We ran PBEsol, quasi-harmonic to first order, at constant pressure, with the electrons' part, if any on antiperovskite InHo3N and found that its isobaric heat capacity Cp at 300 K (PBEsol) is 118.0 J/(mol K). When hexagonal lanthanum oxysulfide (La2O2S) (space group P-3m1) is calculated with DFT (PBEsol), the lowest Γ-point phonon frequency excluding acoustic modes (imaginary reported as negative) is 105.8 cm^-1, the directionally averaged linear coefficient of thermal expansion (CTE) at 300 K is 9.007 ppm/°C, the α⊥c(300 K) is 8.507 ppm/°C, the c-axis coefficient of thermal expansion (CTE) at 300 K is 10.01 ppm/°C, the Gruneisen gamma at 300 K is 1.528 and the heat capacity at 300 K under constant pressure is 111.50 J/(mol K). In experiments on it, the linear thermal expansion coefficient is 6 10⁻⁶/K (hexagonal, single crystal, along c) and the linear thermal expansion coefficient is 3 10⁻⁶/K (hexagonal, single crystal, in the basal plane). We ran r²SCAN+U, harmonic, at constant volume on CrPt2O6 (space group Pmn21) and found that its harmonic lattice specific heat at T = 298 K at the r²SCAN+U level is 158.4 J/(mol K). We ran PET-OMAD-S (machine-learned potential) on Sc4Sb3P (space group Pm-3m) and found that its directionally averaged linear coefficient of thermal expansion (CTE) at 300 K is 16.39 ppm/°C, its Gruneisen gamma at 300 K is 2.106, its heat capacity at 300 K under constant pressure is 193.92 J/(mol K) and its entropy at 298.15 K is 276.80 J/(mol K). We ran PET-OMAD-S (machine-learned potential) on Ru2YSi2 (space group I4/mmm) and found that its lowest Γ-point phonon frequency excluding acoustic modes (imaginary reported as negative) is 134.5 cm^-1, its directionally averaged linear coefficient of thermal expansion (CTE) at 300 K is 8.025 ppm/°C, its Gruneisen gamma at 300 K is 1.569, its heat capacity at 300 K under constant pressure is 111.40 J/(mol K) and its entropy at 298.15 K is 133.70 J/(mol K). When CsCl-type AgMg is calculated with PET-OMAD-S (machine-learned potential), the directionally averaged linear coefficient of thermal expansion (CTE) at 300 K is 23.11 ppm/°C, the Gruneisen gamma at 300 K is 2.091, the heat capacity at 300 K under constant pressure is 49.32 J/(mol K) and the entropy at 298.15 K is 75.38 J/(mol K). Experimentally, it has a linear thermal expansion coefficient of 21 10⁻⁶/K (293 K) and a heat capacity of 48.8 J/(mol K) (290 to 373 K, mean over 17-100 C). We ran PBEsol, harmonic, at constant volume on eskolaite (chromia) (Cr2O3) and found that its isochoric heat capacity at T = 298 K from harmonic lattice dynamics (DFT-PBEsol) is 90.0 J/(mol K). In the lab, Cr2O3 (R-3c) shows a heat capacity of 118.7 J/(mol K) (298.15 K, evaluated compilation). We ran PET-OMAD-S (machine-learned potential) on WZ indium arsenide (InAs) and found that its entropy at 298.15 K is 79.64 J/(mol K). As measured, InAs (F-43m) has a standard entropy of 75.7 J/(mol K) (single crystal, 298 K). We ran PET-OMAD-S (machine-learned potential) on w-boron nitride (BN) (space group P63mc) (pressurized to 4 GPa) and found that its lowest Γ-point phonon frequency excluding acoustic modes (imaginary reported as negative) is 446.7 cm^-1, its directionally averaged linear coefficient of thermal expansion (CTE) at 300 K is 1.628 ppm/°C, its α⊥c(300 K) is 1.365 ppm/°C, its c-axis coefficient of thermal expansion (CTE) at 300 K is 2.153 ppm/°C, its Gruneisen gamma at 300 K is 0.786 and its heat capacity at 300 K under constant pressure is 16.788 J/(mol K). Experiment gives BN (w-BN (wurtzite), P63mc) at ambient pressure a heat capacity of 16.51 J/(mol K) (300 K). Experiment gives BN (wurtzite, P63mc) at ambient pressure a linear thermal expansion coefficient of 2.7 10⁻⁶/K (296 K), a linear thermal expansion coefficient of 2.3 10⁻⁶/K (in the basal plane, 300 K) and a linear thermal expansion coefficient of 2.7 10⁻⁶/K (along c, 300 K). We ran PET-OMAD-S (machine-learned potential) on Zn5Sr (space group P6/mmm) and found that its lowest Γ-point phonon frequency excluding acoustic modes (imaginary reported as negative) is 91.51 cm^-1, its directionally averaged linear coefficient of thermal expansion (CTE) at 300 K is 22.78 ppm/°C, its α⊥c(300 K) is 26.24 ppm/°C, its c-axis coefficient of thermal expansion (CTE) at 300 K is 15.85 ppm/°C, its Gruneisen gamma at 300 K is 1.890 and its heat capacity at 300 K under constant pressure is 150.60 J/(mol K). We ran r²SCAN, harmonic, at constant volume on BeSr2N2 (space group I4/mmm) and found that its r2SCAN harmonic phonon heat capacity at 298 K is 98.0 J/(mol K). When PtRh3 (space group Pm-3m) is calculated with DFT (PBEsol), the directionally averaged linear coefficient of thermal expansion (CTE) at 300 K is 7.789 ppm/°C, the Gruneisen gamma at 300 K is 2.345, the heat capacity at 300 K under constant pressure is 100.12 J/(mol K) and the entropy at 298.15 K is 131.60 J/(mol K). We ran DFT (PBEsol) on O3-NaCoO2 (space group R-3m) and found that its lowest Γ-point phonon frequency excluding acoustic modes (imaginary reported as negative) is 198.6 cm^-1, its directionally averaged linear coefficient of thermal expansion (CTE) at 300 K is 9.964 ppm/°C, its α⊥c(300 K) is 6.833 ppm/°C, its c-axis coefficient of thermal expansion (CTE) at 300 K is 16.23 ppm/°C, its Gruneisen gamma at 300 K is 1.361 and its heat capacity at 300 K under constant pressure is 75.24 J/(mol K). Measurements on NaCoO2 (R-3m) find a linear thermal expansion coefficient of 17.1 10⁻⁶/K (O3-type layered, powder, along c, 300 K, temperature-dependent synchrotron XRD) and a linear thermal expansion coefficient of 9.8 10⁻⁶/K (O3-type layered, powder, in the basal plane, 300 K, temperature-dependent synchrotron XRD). When lanthanum hexaboride (LaB6) (space group Pm-3m) is calculated with PET-MAD, quasi-harmonic to first order, at constant pressure (on a structure that the potential relaxed and DFT didn't), the molar heat capacity Cp at 300 K using a machine-learning force field is 109.2 J/(mol K). In the lab, it shows a heat capacity of 96.9 J/(mol K) (298.15 K). When ReBaO3Cl3 (space group Pmn21) is calculated with a learned potential, harmonic, at constant volume, on a structure that the potential relaxed and DFT didn't, the harmonic phonon heat capacity at 298 K calculated with a machine-learned potential is 166.4 J/(mol K). When LuLiO2 (space group I41/amd) (element: Li) is calculated with r²SCAN, harmonic, the ratio of upper to lower edge energy of the lowest-energy phonon gap with the r2SCAN meta-GGA (taken as 1 if gapless) is 1, the r2SCAN ZPE is 55.6 meV/atom, the vib. entropy (298 K, r2SCAN) is 91.6 J/(mol K), the r2SCAN harmonic phonon heat capacity at 298 K is 82.0 J/(mol K), the Li phonon band center from r2SCAN is 279 cm^-1 and the r2SCAN rms vibrational amplitude of Li per Cartesian direction at 298 K is 0.167 Å. We ran PBEsol, harmonic on BeLiN (space group R3m) and found that its upper bound over lower bound of the lowest phononic bandgap from DFT-PBEsol (taken as 1 without a gap) is 1.05, its ZPE (PBEsol) is 103.3 meV/atom and its PBEsol vibrational entropy S_vib at 298 K is 27.9 J/(mol K). When aluminum hydroxide (Al(OH)3) (space group R3c) is calculated with r²SCAN+rVV10, harmonic, the r2SCAN ZPE is 185.9 meV/atom, the vib. entropy (298 K, r2SCAN) is 66.5 J/(mol K) and the r2SCAN harmonic phonon heat capacity at 298 K is 87.5 J/(mol K). Experiment gives Al(OH)3 (gibbsite, P21/c) a standard entropy of 68.44 J/(mol K) (298 K). Experiment gives Al(OH)3 (hydrargillite, P21/c) a heat capacity of 93.08 J/(mol K). When zinc-blende BeSe (space group F-43m) is calculated with PET-OMAD-S (machine-learned potential), the directionally averaged linear coefficient of thermal expansion (CTE) at 300 K is 7.075 ppm/°C, the Gruneisen gamma at 300 K is 0.830, the heat capacity at 300 K under constant pressure is 39.66 J/(mol K) and the entropy at 298.15 K is 43.80 J/(mol K). When delafossite copper gallium oxide (CuGaO2) (pressurized to 15 GPa) is calculated with DFT (PBEsol), the lowest Γ-point phonon frequency excluding acoustic modes (imaginary reported as negative) is 125.7 cm^-1, the directionally averaged linear coefficient of thermal expansion (CTE) at 300 K is 4.512 ppm/°C, the α⊥c(300 K) is 6.895 ppm/°C, the c-axis coefficient of thermal expansion (CTE) at 300 K is -0.254 ppm/°C, the Gruneisen gamma at 300 K is 0.966 and the heat capacity at 300 K under constant pressure is 74.44 J/(mol K). We ran a learned potential, harmonic, on a structure that the potential relaxed and DFT didn't on TiZnNa2Se4 (space group I-42m) (element: Na) and found that its upper-to-lower edge frequency ratio of the lowest phonon band gap (machine-learning potential, 1 if no gap) is 1.07, its zero-point energy from a machine-learned potential is 26.6 meV/atom, its harmonic lattice entropy at 298 K from ML force field phonons is 312.0 J/(mol K), its sodium phonon band centre from a machine-learned interatomic potential is 111 cm^-1 and its √⟨u²⟩ per Cartesian direction for Na at T = 298 K (machine-learned force field) is 0.198 Å. We ran DFT (PBEsol) on NaCl-type hafnium carbide (HfC) and found that its directionally averaged linear coefficient of thermal expansion (CTE) at 300 K is 5.270 ppm/°C, its Gruneisen gamma at 300 K is 1.578, its heat capacity at 300 K under constant pressure is 37.92 J/(mol K) and its entropy at 298.15 K is 39.16 J/(mol K). In experiments on it, the linear thermal expansion coefficient is 6.8 10⁻⁶/K (ceramic), the heat capacity is 38.1 J/(mol K) (298 K) and the standard entropy is 40.1 J/(mol K) (298 K). When Cu3Au-type Au3Pd is calculated with PET-OMAD-S (machine-learned potential), the directionally averaged linear coefficient of thermal expansion (CTE) at 300 K is 13.24 ppm/°C, the Gruneisen gamma at 300 K is 2.743, the heat capacity at 300 K under constant pressure is 100.48 J/(mol K) and the entropy at 298.15 K is 172.68 J/(mol K). When Cu2BaS2 (space group P-3m1) is calculated with a learned potential, quasi-harmonic to first order, at constant pressure, on a structure that the potential relaxed and DFT didn't, the molar heat capacity Cp at 300 K using a machine-learning force field is 124.5 J/(mol K). We ran a learned potential, harmonic, at constant volume, on a structure that the potential relaxed and DFT didn't on Be7NbO9F (space group P2) and found that its harmonic phonon heat capacity at 298 K calculated with a machine-learned potential is 250 J/(mol K). When ZrNi2P2 (space group I4/mmm) is calculated with PBEsol, harmonic, the ω_max (PBEsol phonons) is 455 cm^-1, the largest imaginary phonon frequency from PBEsol (shown as negative, 0 if none) is 0 cm^-1, the lowest Γ-point optical phonon frequency (PBEsol, negative if imaginary) is 159 cm^-1 and the isochoric heat capacity at T = 298 K from harmonic lattice dynamics (DFT-PBEsol) is 110.0 J/(mol K). When double perovskite La2LiSbO6 (element: Sb) is calculated with r²SCAN, harmonic, the ratio of upper to lower edge energy of the lowest-energy phonon gap with the r2SCAN meta-GGA (taken as 1 if gapless) is 1.04, the r2SCAN ZPE is 59.9 meV/atom, the vib. entropy (298 K, r2SCAN) is 216 J/(mol K), the Sb phonon band center from r2SCAN is 246 cm^-1, the mean force constant of Sb (r2SCAN) is 626 N/m and the r2SCAN rms vibrational amplitude of Sb per Cartesian direction at 0 K is 0.0294 Å. When AgRh3 (space group Pm-3m) is calculated with PET-OMAD-S (machine-learned potential), the directionally averaged linear coefficient of thermal expansion (CTE) at 300 K is 11.34 ppm/°C, the Gruneisen gamma at 300 K is 2.824, the heat capacity at 300 K under constant pressure is 97.72 J/(mol K) and the entropy at 298.15 K is 137.48 J/(mol K). We ran a learned potential, harmonic, on a structure that the potential relaxed and DFT didn't on BiBaTeS2 (space group Pm) and found that its upper-to-lower edge frequency ratio of the lowest phonon band gap (machine-learning potential, 1 if no gap) is 1.11, its zero-point energy from a machine-learned potential is 24.9 meV/atom and its harmonic lattice entropy at 298 K from ML force field phonons is 211.5 J/(mol K). When BaRa3 (space group P63/mmc) is calculated with PBEsol, harmonic, the upper bound over lower bound of the lowest phononic bandgap from DFT-PBEsol (taken as 1 without a gap) is 1, the ZPE (PBEsol) is 8.1 meV/atom and the PBEsol vibrational entropy S_vib at 298 K is 260.8 J/(mol K). We ran DFT (PBEsol) on layered RhLiO2 and found that its entropy at 298.15 K is 69.04 J/(mol K). We ran DFT (PBEsol) on CuAu-ordered GaInP2 and found that its directionally averaged linear coefficient of thermal expansion (CTE) at 300 K is 4.844 ppm/°C, its Gruneisen gamma at 300 K is 0.663, its heat capacity at 300 K under constant pressure is 89.32 J/(mol K) and its entropy at 298.15 K is 117.56 J/(mol K).